formula	space group	system	functional	remark	result	experiment
Rb2NaPuBr6	P2_1/c, no. 14	-	r2SCAN+rVV10	-	C46 -0.1 GPa	-
UTiNb2O10	Fddd, no. 70	-	r2SCAN	-	single-axis rms displacement u_rms (U, 298 K) 0.085 Å; single-axis rms displacement u_rms (Ti, 298 K) 0.079 Å; single-axis rms displacement u_rms (Nb, 298 K) 0.071 Å; single-axis rms displacement u_rms (O, 298 K) 0.108 Å	-
C10H15N5O2	P-1	-	r2SCAN+rVV10	-	electron DOS effective mass 9.8 m₀; effective density of states at the conduction band edge at 300 K 7.7e+20 cm^-3; gap to the next-higher conduction band 0.29 eV; hole effective mass mh* 3.9 m₀; density of states effective mass of holes 3.4 m₀; VB effective density of states at 300 K 1.6e+20 cm^-3	-
ZnTi3N2	P6_3/mmc, no. 194	-	r2SCAN	-	ρ 5.53 g/cm3; formation energy with respect to competing phases 43 meV/atom; energy of cohesion 5.58 eV atom⁻¹; DOS at EF 0.38 per eV per atom	-
ScNiMg	P-62m	-	optPBE-vdW	-	cell volume per atom 17.8 Å^3/atom	-
half-Heusler VRuSb	-	Va_Sb center, at the chemical potential limit most favorable to the defect	r2SCAN with HSE06 band edges	-	formation energy with the Fermi level at midgap 4.17 eV	-
Na4Y3CrS8	R-3m	-	r2SCAN	-	basal-plane hole effective mass 0.92 m₀; hole mass parallel to the c-axis 5.4 m₀	-
Mg2ZnTe3	Cc, no. 9	-	r2SCAN	-	compression modulus 41 GPa	-
Tl5Hg2I4Br5	I4/mcm, no. 140	-	r2SCAN+rVV10	-	C11 30.2 GPa; C12 14.5 GPa; C13 16.2 GPa; C33 32.2 GPa; C44 7.5 GPa; C66 9.0 GPa	-
NdOsSi3	I4mm, no. 107	-	r2SCAN	-	orbital-resolved DOS at EF for Nd 5d (eV⁻¹ per Nd atom) 0.27; orbital-resolved DOS at EF for Os 5d (eV⁻¹ per Os atom) 0.50; orbital-resolved DOS at EF for Si 3p (eV⁻¹ per Si atom) 0.20	-
Sr4Zn3F14	P-62m, no. 189	holes	HSE06 with spin–orbit coupling	The holes are so heavy that they may hop rather than move in bands, which the calculation assumes	Seebeck coefficient α for a doping density of 1e+18/cm³ at 900 K 862 uV/K; Seebeck coefficient α for a doping density of 1e+19/cm³ at 900 K 664 uV/K; Seebeck coefficient α for a doping density of 1e+20/cm³ at 900 K 465 uV/K; Seebeck coefficient α for a doping density of 1e+21/cm³ at 900 K 264 uV/K	-
chalcopyrite AgAlS2	I-42d, no. 122	Sn_S center, 25% Sn doping	HISS	-	theoretical largest spacing between adjacent energy levels near the Fermi level 1.420 eV; theoretical ε(lowest unoccupied) − ε(highest occupied) 1.420 eV	undoped AgAlS2 (I-42d): band gap 3.13 eV (single crystal, room-temperature gap)
L12 TiCo3	-	-	TM	-	density of electronic states g(E) within roughly 0.4 eV on either side of the Fermi level 0.970 states/eV per atom; degree of spin polarisation around EF -68.68 %; highest spin moment of any atom 1.113 μ_B	-
ZrFe6Sn6	P6/mmm, no. 191	-	r2SCAN	-	absorptance averaged over the solar spectrum in the opaque limit 45 %; T_lum (film thickness 10 nm) 19 %; hyperbolic bandwidth 0.00 eV; absorptive part ε2 of the interband dielectric function averaged from 800 to 2500 nm 40	-
MgCd3F8	Immm	-	HSE06+BSE	-	binding energy of the lowest Q = 0 exciton 1.181 eV; refractive index at 589 nm including excitonic effects 1.594	-
Ta2HfW5	Pmm2, no. 25	-	PBEsol	-	Debye characteristic temperature from elastic data 273.7 K	-
Zn2GaTaN4	Pmn2_1, no. 31	-	r2SCAN	-	main component Vzz of the EFG tensor at Zn -1.65 ×10²¹ V/m²; Zn-site field-gradient asymmetry parameter 0.85; magnitude of the Zn quadrupole coupling constant 4.88 MHz; highest zero-field quadrupole resonance frequency of the Zn nuclei 1.32 MHz; main component Vzz of the EFG tensor at Ga -2.22 ×10²¹ V/m²; Ga-site field-gradient asymmetry parameter 0.55	-
Y2CuB4O10	P2_1/c, no. 14	-	r2SCAN	-	vibrational free energy at 50 K 102 meV/atom; vibrational free energy at 100 K 102 meV/atom; vibrational free energy at 200 K 97 meV/atom; vibrational free energy at 298 K 87 meV/atom; vibrational free energy at 600 K 28 meV/atom; vibrational free energy at 1000 K -100 meV/atom	-
Ba2RhAuGe	P4/nmm, no. 129	-	r2SCAN	-	ε2^inter(0.5 eV) 52; ε2^inter(0.75 eV) 36; ε2^inter(1 eV) 23; ε2^inter(1.25 eV) 19; ε2^inter(1.5 eV) 14; ε2^inter(2 eV) 9.7	-
HfZrRu2Sb2	P-4m2	-	r2SCAN	-	length of lattice vector a 4.453 Å; c-axis length 6.303 Å; ρ 9.506 g/cm3; mean NN distance 2.725 Å	-
AgCuZnSnTe4	I-4, no. 82	H_i center	r2SCAN+rVV10 with HSE06 band edges	-	(+1/0) charge transition level above the VBM 0.43 eV; (+1/0) charge transition level below the CBM 0.01 eV	-
Au(AsF6)2	P-1, no. 2	-	r2SCAN+rVV10	-	shortest As–F bond length 1.69 Å; shortest Au–F bond length 2.12 Å	-
BaMg2ZnSe4	Cmcm, no. 63	-	r2SCAN+rVV10	-	mean Bader basin volume V_Bader of Ba 26.3 Å3; mean Bader basin volume V_Bader of Mg 6.5 Å3; mean Bader basin volume V_Bader of Zn 12.9 Å3; mean Bader basin volume V_Bader of Se 35.1 Å3	-
NaCl-type RbBr	-	-	B3LYP	-	highest Γ-point phonon frequency including LO-TO splitting 116 cm-1; LO phonon frequency at Γ 116 cm-1	zone-centre LO phonon 130 cm⁻¹ (NaCl structure, 80 K, inelastic neutron scattering)
ScSbF6	P2_1, no. 4	-	r2SCAN+rVV10	-	ρ 3.80 g/cm3; formation energy with respect to competing phases 27 meV/atom; energy of cohesion 4.91 eV atom⁻¹	-
K3Pu(BO3)2	C2/m, no. 12	-	r2SCAN+U	-	magnetization M 0.42 Bohr magnetons per atom	-
Sc4BS3	Cmmm, no. 65	-	r2SCAN with the coupling to phonons	-	electronic heat capacity coefficient calculated with r2SCAN, after any correction for spin-orbit interaction 5.31 mJ/(mol K²)	-
CaMn3Ga4O12	Im-3	-	HSE06	-	theoretical energy band gap 0.00 eV	-
RaTaF7	P2_1/m, no. 11	-	r2SCAN	-	per-atom electron population of the occupied Ta(5d) states 2.0; Ta 5d-band center vs. VBM (occupied states) -3.35 eV; per-atom electron population of the occupied F(2p) states 5.6; F 2p-band center vs. VBM (occupied states) -1.65 eV	-
AlGaAs2(001) contacted by ErSb	-	-	r2SCAN with HSE06 band edges	this method failed a lab check: a barrier's change between two contacts on one III–V crystal; this method failed a lab check: a barrier's change between two nitrides or other such compounds on Si or Ge; 4f levels left out	Ec − EF at the interface 0.44 eV; EF − Ev at the interface 1.29 eV	-
F	I4/m, no. 87	-	PBEsol+D3(BJ)	-	theoretical Eg^dir 2.579 eV	-
HgSnBi2	R-3m	-	r2SCAN+rVV10	-	C_abs/V of a small sphere in water (400–700 nm) 5.6 μm²/μm³; C_abs/V of a small sphere in water (700–1350 nm) 1.3 μm²/μm³	-